Calculated properties

compound & symmetry & system & experimental value & functional & remark & result \\
\hline
Ga$_{2}$PAs & Cm & +1.5% [100] uniaxial strain & unstrained GaP0.5As0.5 (alloy, F-43m): band gap = 2.05 eV & HSE06@PBE & - & theoretical energy gap 1.7 eV \\
SnAgLa$_{3}$S$_{7}$ & P6$_{3}$ & - & density = 5.158 g/cm³ (hexagonal, calculated from lattice parameters) & HSE06 & - & theoretical direct gap E$_{g}$^dir 3.13 eV; theoretical band gap in the presence of spin-orbit coupling 2.93 eV; crystal density 5.04 g/cm^3; formation energy ΔE$_{cp}$ relative to the most competing phases -23 meV/atom \\
BaCaB8O14 & Pm & - & - & at 0 K, PBEsol & - & largest clamped electro-optic coefficient 1.54 pm/V; maximum clamped electro-optic figure of merit n³r 9.2 pm/V; maximum clamped n³r/ε (ε along the applied field) 0.85 pm/V \\
AcCl$_{2}$F & P6$_{3}$/mmc & - & - & optB86b-vdW & - & crystal density 5.26 g/cm^3; formation energy ΔE$_{cp}$ relative to the most competing phases 39 meV/atom \\
1T'''-MoS2 & P31m & - & MoS2 (hexagonal, P63/mmc): density = 5060 kg/m³, or 5.06 g/cm³ (298 K) & r2SCAN+D4 & - & crystal density 4.79 g/cm^3; formation energy ΔE$_{cp}$ relative to the most competing phases 190 meV/atom \\
TiRb$_{2}$Sb$_{2}$S$_{6}$ & P$\bar{1}$ & - & - & DD-r2SCANH with spin-orbit coupling & - & excess of the smallest direct bandgap over the fundamental bandgap at the DD-r2SCANH level 0.02 eV \\
PtI2 & R-3 & - & - & r2SCAN+rVV10 & - & net spin moment 0.0 μ_B/atom \\
Cs2AgICl6 & I4/mmm & - & - & r2SCAN & - & clamped-ion permittivity ε$_{∞}$ computed with the r2SCAN functional 7.20 \\
ZnC$_{2}$PH$_{6}$F & P2$_{1}$/c & - & - & r2SCAN+rVV10 & - & net spin moment 0.0 μ_B/atom \\
HfSiC$_{2}$ & P3m1 & biaxial ε$_{∥}$ = -1.6%, (0001) plane & - & PBEsol & - & out-of-plane strain normal to (0001) 1.695 % \\
Al$_{3}$InP$_{2}$As$_{2}$ & P$\bar{4}$m2 & - & - & PBEsol & - & average volume per atom 23 Å³/atom \\
sodium azide (NaN$_{3}$) & R$\bar{3}$m & biaxial ε$_{∥}$ = -0.8%, (0001) plane & - & r2SCAN+rVV10 & - & average volume per atom 14 Å³/atom \\
(010) NiCoGeSi surface & Pmc2$_{1}$ & film 11.6 angstroms in thickness & - & PBE & doubtful: it includes the strain energy of another functional's geometry & surface energy 2.3 J m⁻² \\
AlSrSiN$_{3}$ & Cc & - & - & PBEsol, at the ground state's structure & - & estimated E$_{C}$ − E_5d(Ce³⁺) 1.34 eV \\
Co2Si-type dinickel germanide & - & - & - & r2SCAN & - & net spin moment 0.0 μ_B/atom \\
Si$_{5}$Sn & R32 & - & - & vdW-DF-cx & - & average volume per atom 18 Å³/atom \\
Be$_{2}$SrN$_{2}$ & I4/mcm & - & - & HSE06 & - & theoretical direct gap E$_{g}$^dir 3.18 eV; crystal density 3.77 g/cm^3 \\
rhombohedral BFO & R3c & - & ordered moment = 4.11 μB (rhombohedrally distorted perovskite, single crystal, for Fe) & WC & - & largest single-site spin moment (m$_{max}$) 3.528 μB \\
nickel(II) hydride (NiH$_{2}$) & I4$_{1}$/amd & - & - & r2SCAN & - & formation energy per atom 0.1 eV atom⁻¹ \\
Li$_{13}$Sb$_{3}$Te$_{2}$ & C2/m & - & - & PBEsol & - & crystal density 3.48 g/cm^3 \\
Si2GeC & P-4m2 & - & - & LDA & - & DOS near E$_{F}$ (about ±0.4 eV) 0.144 states/eV per atom \\
Sc$_{5}$Lu$_{6}$TlO$_{18}$ & P2$_{1}$/c & - & - & HSE06 & - & average volume per atom 12 Å³/atom \\
Ca$_{2}$NI & P6$_{3}$/mmc & - & - & r2SCAN & - & average volume per atom 23 Å³/atom \\
BiYTe$_{3}$ & R3m & - & - & r2SCAN & - & clamped-ion permittivity ε$_{∞}$ computed with the r2SCAN functional 13.20 \\